Measured properties

## GaSb (F-43m, 8 atoms per cell)
Measured results
unit-cell volume: 226.6 Å³, or 28.33 Å³ per atom

## LiGa2Rh (Fm-3m, Z = 4, diffraction)
Measured results
unit-cell volume: 216.8 Å³, or 13.55 Å³ per atom